DFT results

With r²SCAN+U, we obtain for UV2O6 [P-31m] a B/G of 2.75, a longitudinal sound velocity vL of 6.70 km s⁻¹, a shear wave velocity of 3.31 km s⁻¹, a mean sound velocity vm of 3.72 km s⁻¹, a Debye temperature of 492 K and a κ_min of 1.5 W m-1 K-1. With HSE06, we obtain for the (111) surface of monoclinic BaBiO3 [C2/m] (ending in O over O and O, from the bulk band edges) a surface EA of 4.33 eV. Calculations on Al4 Co5 In1 [P4/mmm, #123] with r²SCAN yield a worst-axis ρ0λ of 27.7 ×10⁻¹⁶ Ω m². Calculations on Br4 I3 Se1 V3 [P1, #1] with r²SCAN+U+rVV10 yield an average electron effective mass of 5.00 m_e. With r²SCAN shifted to the HSE06 gap, we obtain for F7 In2 K1 [Immm, #71] a refractive index n along [100] at λ = 589 nm of 1.48, a RI at 589 nm (along b) of 1.47 and a c-axis refractive index at 589 nm of 1.48. Calculations on amorphous Si0.95B0.05O1.975 with r²SCAN+rVV10 (remark: a learned potential made the glass) yield a harmonic vibrational heat capacity per unit mass at 500 K of 0.977 J/g·K and a harmonic vibrational heat capacity per unit mass at 600 K of 1.04 J/g·K. With r²SCAN, we obtain for the (112) face of Ba5 Bi1 Ga2 [I4/mcm, #140] a specific surface energy of 0.42 J/m^2. With r²SCAN, we obtain for F6 Ga1 La1 [Fm-3m, #225] (remark: has imaginary modes) a static dielectric constant ε0 of 6.2. Calculations on Ag6 Cu1 Se4 [I-42m, #121] with r²SCAN yield a volume of 19.9 Å³/atom. With r²SCAN, we obtain for Ba1 I1 In1 O6 [P312, #149] a mean net atomic charge of Ba from Bader analysis of 1.72 e, a mean net atomic charge of In from Bader analysis of 1.99 e, a mean net atomic charge of I from Bader analysis of 3.61 e and a mean net atomic charge of O from Bader analysis of -1.22 e. With r²SCAN+U, we obtain for Ac1 Co1 Cs1 F6 [Imma, #74] a magnitude of the spin contribution to the cobalt magnetic moment in the presence of SOC of 2.63 Bohr magnetons. Calculations on amorphous Al0.4Sn0.3In0.2Ga0.1O1.65 with r²SCAN+rVV10 (remark: a learned potential made the glass; this method failed its lab check; its conductivities tend to be low) yield an Allen-Feldman thermal conductivity at 100 K of 0.427 W m-1 K-1, an Allen-Feldman thermal conductivity at 150 K of 0.597 W m-1 K-1, an Allen-Feldman thermal conductivity at 200 K of 0.722 W m-1 K-1, an Allen-Feldman thermal conductivity at 250 K of 0.813 W m-1 K-1, an Allen-Feldman thermal conductivity at 400 K of 0.962 W m-1 K-1 and an Allen-Feldman thermal conductivity at 500 K of 1.01 W m-1 K-1. With r²SCAN, we obtain for Ge1 Ni1 V1 [P-6m2, #187] a volume of 12.6 Å³/atom. Calculations on a neutral S vacancy (site 2 of 8) in WMo2SnS8 [P3m1] (36-atom cell) with rVV10 yield a density of electronic states g(E) within roughly 0.4 eV on either side of the Fermi level of 0.199 states/eV per atom. Calculations on perovskite CaMoO3 with r²SCAN+U yield a volume of 12.0 Å³/atom. Measurements on CaMoO3 (Pnma) find a volume of 11.84 Å³/atom (diffraction). With r²SCAN-L, we obtain for Bi2 Nb1 Ta1 [Pmm2, #25] (remark: doubtful: it includes the strain energy of another functional's geometry) an E_form of 0.46 eV/atom. Calculations on Cl1 H4 Rb5 [Immm, #71] with r²SCAN yield an E_form of -0.64 eV/atom. Calculations on B2 Cs1 F8 K1 [R-3m, #166] with r²SCAN yield a zz component of the Cs electric-field-gradient tensor in its principal axis system of 2.40 ×10²¹ V/m², a cesium electric field gradient (EFG) asymmetry parameter of 0.00, a magnitude of e²qQ/h at the Cs site of 0.199 MHz, a Cs NQR frequency ν_NQR (highest line) of 0.043 MHz, a zz component of the K electric-field-gradient tensor in its principal axis system of -1.60 ×10²¹ V/m² and a potassium electric field gradient (EFG) asymmetry parameter of 0.00. Calculations on I4/mmm Sr2TiO4(001) on top of Fd-3m ZnAl2O4(100) with r²SCAN+rVV10 with HSE06 band edges yield a valence band discontinuity ΔEv (positive if higher in Sr2TiO4) of 2.58 eV and a conduction band discontinuity ΔEc (positive if higher in Sr2TiO4) of 0.0768 eV. Calculations on Cu2 Hg1 S2 Se2 Si1 [C2, #5] with HSE06 with spin–orbit coupling yield a Seebeck coefficient α at 600 K without doping of -551 μV/K and a Seebeck coefficient α at 900 K without doping of -396 μV/K. Calculations on the (001) surface of LiSrBi [Pnma] (ending in Sr over Bi, from the bulk band edges) with r²SCAN+rVV10 yield a surface EA of 1.36 eV. With r²SCAN, we obtain for LaPdAu [Cmcm] an occupation n_5d per La atom of 2.1, a La 5d-band center vs. EF (occupied states) of -2.65 eV, an occupation n_4f per La atom of 0.2, a La 4f-band center vs. EF (occupied states) of -2.64 eV, an occupation n_4d per Pd atom of 9.3 and a Pd 4d-band center vs. EF (occupied states) of -3.11 eV. Calculations on MgCu2-type HfMo2 with r²SCAN yield a net spin moment of 0.00 μB per atom. Calculations on Al3 In4 Sb7 [R3m, #160] (R3m site ordering, fraction of unlike pairs = 14%) with HSE06 yield a density of 5.076 g/cm³, a ⟨dNN⟩ of 2.738 Å, a unit-cell parameter a of 4.514 Å and a c-axis lattice parameter of 77.46 Å.